Computed values

Task: estimate the r²SCAN result for SrCrAtO6 (P312).
Answer: in-plane (ab) electron effective mass 1.1 m₀ and electron effective mass along [001] 5.8 m₀

Q: What does r2SCAN+U shifted to the HSE06 gap give for K5NaCe2(SO4)6 (C2/m)?
A: The n∞ is 1.56, the electronic dielectric constant is 2.42, the optical constant n at 589 nm is 1.57, the long-wavelength Δn is 0.020, the birefringence (λ = 589 nm) is 0.021 and the constringence is 94.

Task: estimate the r2SCAN+rVV10 result for C2H12N6O6S2Zn (Fdd2).
Answer: electron effective mass 1.60 m₀

Q: What does a Pourbaix diagram (r2SCAN, with tabulated energies of ions and oxides) give for LaHo3(OH)12 (P-6) (pH: 7)?
A: The ΔG_pbx (pH 7, 1.23 V) is 0.03 eV atom⁻¹, the fraction of non-O, non-H atoms dissolved or released as gas at pH 7 and 1.23 V is 100 % and the volume ratio of oxygen-containing solid products to the parent phase at pH 7 and 1.23 V is 0.0.

Task: estimate the PBEsol result for MnB4 (Pnnm).
Answer: room-temperature resistivity 36 uOhm cm

Task: estimate the r²SCAN result for TiSn2O6 (P42/mnm).
Answer: LTC in the direction of easiest heat flow at room temperature from the phonon Boltzmann equation at the r2SCAN level 21.21 W/(m·K)

Task: estimate the HSE06 result for Ba2PtNpO6 (C2/m).
Answer: calculated energy band gap 2.1 eV

Task: estimate the PBEsol result for B2PSb (R3m) (+3% biaxial strain in the (0001) plane).
Answer: wavenumber of the lowest-lying optical phonon at the Brillouin zone centre (negative if imaginary) 145.7 1/cm, mean κ_lat (T = 300 K) 102.4 W/(m·K), basal-plane (⊥ c) lattice thermal conductivity at room temperature 102.1 W/(m·K), κph ∥ c at room temperature 103.0 W/(m·K) and average lattice thermal conductivity of the isotopically pure crystal at room temperature 113.6 W/(m·K)

Q: What does r²SCAN give for HfTaO3N (P21)?
A: The E_hull is 52 meV per atom, the cohesive energy Ec is 7.54 eV atom⁻¹, the D_calc is 10.46 g/cm^3 and the DFT+SOC formation energy is -2.933 eV atom⁻¹.

Task: estimate the HSE06 result for Sr3(BO3)As (P63/mmc).
Answer: electronic dielectric constant 4.46, refractive index n 2.11, double refraction 0.096, normal-incidence reflectivity from ε∞ 0.128 and electronic polarisability 20.1 Å³ per formula unit

Task: estimate the r²SCAN result for Ba2Zn4AlGe3 (P-4m2).
Answer: electron occupation of the 4s subshell per germanium atom 1.7, occupied Ge 4s band centre relative to EF -8.38 eV, electron occupation of the 4p subshell per germanium atom 3.9 and occupied Ge 4p band centre relative to EF -2.52 eV

Task: estimate the HSE06 result for uklonskovite (NaMg(SO4)F·2H2O).
Answer: total magnetic moment per atom 0.0 μB/atom